First-principles data

## zinc-blende InSb (space group F-43m), Zr on In's site, in the growth that favours it most
r²SCAN+rVV10 with HSE06 band edges results
remark: further charges may be stable
E$_f$(q = +1, E$_F$ = E$_{VBM}$): 1.57 eV
E$_f$(q = 0, E$_F$ = E$_{VBM}$): 1.93 eV

## α-BeCl$_2$
HSEsol results
cell parameter a: 5.654 Å
lattice constant b: 10.493 Å
c-axis lattice parameter: 5.192 Å
experiment: a = 5.285, b = 9.807, c = 5.227 Å (diffraction, on the paper's own axes)

## orthorhombic HfNbMn (space group Imma, orthorhombic)
DFT (r2SCAN) results
C11: 220 GPa
C12: 83.9 GPa
C13: 70.5 GPa
C22: 232 GPa
C23: 83.4 GPa
C33: 182 GPa

## glassy TaGeTeO$_x$ (Ta:Ge:Te = 71:5:24)
r²SCAN+rVV10 results
remark: a learned potential made the glass
average Born effective charge of Ge: 4.13 e
average Born effective charge of O: -2.40 e
average Born effective charge of Ta: 6.20 e
average Born effective charge of Te: 4.42 e

## monoclinic CsFeInF$_6$ (space group C2, monoclinic)
r²SCAN+U results
density-of-states mass of conduction electrons: 0.40 m_e
conduction band effective density of states N$_c$ at room temperature: 6.4e+18 cm^-3
splitting between the lowest CB and the next like-spin CB: 3.18 eV
energy separation to the opposite-spin conduction band minimum: 0.12 eV
m*$_{DOS}$,h: 24 m_e
300 K effective density of valence-band states N$_V$: 2.9e+21 cm^-3

## orthorhombic Pt$_{14}$AuIn (space group Amm2, orthorhombic)
DFT (r2SCAN) results
density of electronic states at ε$_F$: 1.38 per eV per atom

## rhombohedral In$_4$SnSe$_8$ (space group R3m, rhombohedral)
r²SCANh results
total magnetic moment per atom: 0.00 μ_B/atom

## tetragonal LiMnF$_4$ (space group I4$_1$md, tetragonal)
r²SCAN+U results
formation energy: -2.94 eV atom⁻¹

## hexagonal TaNi$_7$ (space group P-6m2, hexagonal)
DFT (r2SCAN) results
remark: metallic, and in good metals electrons carry most of the heat
B/G: 2.71
longitudinal elastic wave velocity (v$_l$): 5.59 km s⁻¹
sound velocity v$_T$ (shear mode): 2.78 km s⁻¹
average sound velocity: 3.12 km s⁻¹
Debye temperature: 415 K
minimum lattice thermal conductivity: 1.2 W/m-K

## spinel MgRh$_2$O$_4$, temperature: 300
DFT (PBEsol) results
lattice thermal conductivity κ$_l$ parallel to c at room temperature from Boltzmann transport calculations with the PBEsol functional: 45.56 W/m-K

## tetragonal TiCr$_5$Ga$_2$ (space group P-4m2, tetragonal), -1.5% uniaxial strain along [100]
DFT (r2SCAN) results
remark: doubtful
uniaxial tensile stress (negative in compression): -2.825 GPa

## tetragonal Ta$_4$NiP (space group P4/mcc, tetragonal)
DFT (r2SCAN) results
computed energy gap: 0.00 eV

## tetragonal Ag$_2$CdSiS$_4$ (space group I-42m, tetragonal)
r²SCAN+rVV10 results
bulk modulus B: 68 GPa

## NiSnO3 (space group R3c), at 300 K
r²SCAN+U results
lattice heat conductivity: 20 W/m-K
lattice thermal conductivity without isotope scattering: 20 W/m-K
lattice thermal conductivity at a grain size of 100 nm: 9.2 W/m-K
phonon thermal diffusivity: 6.9 mm²/s
isochoric volumetric heat capacity: 2.87 MJ/(m³ K)
mode-heat-capacity-weighted average anharmonic linewidth as a percentage of frequency: 1.2

## monoclinic Sc$_2$Ti$_2$O$_7$ (space group C2/m, monoclinic)
DFT (r2SCAN) results
density ρ: 3.43 g/cm3
cohesive energy E$_c$: 6.95 eV atom⁻¹

## Zr2RuAu (space group P4/mmm)
DFT (r2SCAN) results
real part ε$_1$ of the complex permittivity for 633 nm light: -2.4
imaginary permittivity ε″ at 633 nm: 16

## orthorhombic Sr$_4$Pd$_5$PtP$_6$ (space group Immm, orthorhombic)
DFT (r2SCAN) results
interband contribution to ε$_2$ at 3 eV: 9.1
interband contribution to ε$_2$ at 5 eV: 6.4

## InTa4Se4S4 (space group F-43m)
DFT (r2SCAN) results
average Bader volume of In: 20.0 Å3
average Bader volume of Ta: 13.8 Å3
average Bader volume of Se: 26.9 Å3
average Bader volume of S: 26.1 Å3

## tetragonal MgHfPd$_2$Bi$_2$ (space group I-42d, tetragonal), p-type transport
HSE06+SOC results
Seebeck coefficient (1e+18 cm⁻³ doping, 300 K): 43 uV/K
Seebeck coefficient (1e+19 cm⁻³ doping, 300 K): 85 uV/K
Seebeck coefficient (1e+20 cm⁻³ doping, 300 K): 72 uV/K
Seebeck coefficient (1e+21 cm⁻³ doping, 300 K): 26 uV/K

## triclinic NiV$_3$O$_8$ (space group P1, triclinic), at 600 K
r²SCAN+U results
frequency at which the normalised accumulated lattice thermal conductivity for 100 nm crystallites reaches 50%: 79 cm^-1
frequency at which the normalised accumulated lattice thermal conductivity for 100 nm crystallites reaches 90%: 310 cm^-1

## HgZn2Te3 (space group Imm2), temperature: 600, bands: hse06, carriers: holes, doping: 19
AMSET without the carriers' screening of phonons (r²SCAN's bands fitted to HSE06's, with spin-orbit coupling) results
μ$_h$ (AMSET, 600 K): 27 cm² V⁻¹ s⁻¹
hole drift mobility along the second-best axis at T = 600 K from AMSET: 26 cm² V⁻¹ s⁻¹
POP share of the total hole scattering rate at 600 K (pure crystal): 95 %
Fröhlich scattering rate for holes in the pristine material at 600 K: 125.5 per ps
hole drift mobility μ computed using AMSET at a carrier density of 10¹⁹ cm⁻³ and 600 K: 24 cm² V⁻¹ s⁻¹
AMSET electrical conductivity at 600 K for a hole concentration of 10¹⁹ cm⁻³: 39 S/cm

## rhombohedral Pb$_3$SnHgSe$_5$ (space group R3m, rhombohedral)
PET-OMat-S (machine-learned potential) results
remark: without LO-TO splitting
highest optical phonon frequency at Γ: 145 cm^-1

## double perovskite Sr$_2$TmRuO$_6$, at 300 K
DFT (r2SCAN) results
a-axis κ$_{ph}$ within one 100 nm crystallite: 2.5 W/m-K
b-axis κ$_{ph}$ within one 100 nm crystallite: 2.6 W/m-K
lattice thermal conductivity along the c axis within a single 100 nm grain: 2.6 W/m-K

## tetragonal BaAu$_2$O$_2$ (space group I4$_1$/amd, tetragonal)
r²SCAN+rVV10 results
bulk modulus B: 74 GPa